DFT results

| formula | space group | system | expt. | method | remark | result |
|---|---|---|---|---|---|---|
| MnFe₅P | P4/mmm | - | - | r²SCAN | doubtful: it relaxed to a cell whose proportions differ from the given one's by over 8% | lowest Γ-point phonon frequency excluding acoustic modes (imaginary reported as negative) 127.6 1/cm |
| SnO₂ | Pnma | - | - | GGA-PBEsol | - | lowest Γ-point phonon frequency excluding acoustic modes (imaginary reported as negative) 84.10 1/cm |
| CaZn4Se4Te | Imm2 | +1.5% shear strain between [100] and [010] | - | GGA-PBEsol | - | lowest Γ-point phonon frequency excluding acoustic modes (imaginary reported as negative) 22.73 1/cm |
| WPt2 | Immm | +2% biaxial strain in the (001) plane | - | HSE12 | - | lowest Γ-point phonon frequency excluding acoustic modes (imaginary reported as negative) 102.3 1/cm |
| alpha-GeTe | R3m | -0.8% (10-10) biaxial strain | GeTe (rhombohedral, R3m): thermal conductivity = 8 W/(m K) (300 K, total, p-type with high carrier concentration); unstrained GeTe (R3m): thermal conductivity = 7 W/(m K) (300 K), thermal conductivity = 1.75 W/(m K) (polycrystal, 295 K, less the electrons' part, laser flash) | GGA-PBEsol | - | lowest Γ-point phonon frequency excluding acoustic modes (imaginary reported as negative) 61.88 1/cm; lattice thermal conductivity at room temperature, averaged over x, y and z 4.487 W m-1 K-1; lattice thermal conductivity perpendicular to the c axis at room temperature 4.749 W m-1 K-1; κ_ph ∥ c at room temperature 3.963 W m-1 K-1; average lattice thermal conductivity of the isotopically pure crystal at room temperature 4.590 W m-1 K-1 |
| Ti₆SeO₅ | P-62m | -2% (10-10) biaxial strain | - | r²SCAN | - | lowest Γ-point phonon frequency excluding acoustic modes (imaginary reported as negative) 180.5 1/cm |
| InSbGeTe₄ | R3m | - | - | r²SCAN+rVV10 | - | lowest Γ-point phonon frequency excluding acoustic modes (imaginary reported as negative) 16.75 1/cm |
| TiPt6Pd | P4/mmm | at 5 GPa | - | GGA-PBEsol | - | lowest Γ-point phonon frequency excluding acoustic modes (imaginary reported as negative) 90.77 1/cm |
| Ga3Al2N4P | R3m | - | - | GGA-PBEsol | - | lowest Γ-point phonon frequency excluding acoustic modes (imaginary reported as negative) 63.77 1/cm |
| La2BiSb | P4/mmm | - | - | HSE06 | - | lowest Γ-point phonon frequency excluding acoustic modes (imaginary reported as negative) 54.08 1/cm |
| Ta₂TiN₃ | P-62c | - | - | GGA-PBEsol | - | lowest Γ-point phonon frequency excluding acoustic modes (imaginary reported as negative) 150.6 1/cm; e-ph resistivity at room temperature (I ∥ ab) 25.34 μΩ-cm; phonon resistivity ρ_ph parallel to c at room temperature 16.56 μΩ-cm; electron-phonon coupling constant λ 0.304; electron mean free path λ (300 K) 9.791 nm |
| cinnabar (HgS) | P3221 | +1.6% biaxial strain in the (11-20) plane | - | PBEsol+D3 | - | lowest Γ-point phonon frequency excluding acoustic modes (imaginary reported as negative) 39.28 1/cm |
| ordered GaP₀.₂As₀.₂Sb₀.₆ | R3m | -1.6% (10-10) biaxial strain | - | PET-OMAD-S (machine-learned potential) | - | lowest Γ-point phonon frequency excluding acoustic modes (imaginary reported as negative) 32.03 1/cm |
| W₂TiSiC₄ | P3m1 | - | - | HSE06 | - | lowest Γ-point phonon frequency excluding acoustic modes (imaginary reported as negative) 58.79 1/cm |
| TiCuAl2 | P4mm | - | - | GGA-PBEsol | - | lowest Γ-point phonon frequency excluding acoustic modes (imaginary reported as negative) 151.8 1/cm |
| ScWF₆ | Fm-3m | - | - | SevenNet-0 (machine-learned potential) | - | lowest Γ-point phonon frequency excluding acoustic modes (imaginary reported as negative) -38.58 1/cm |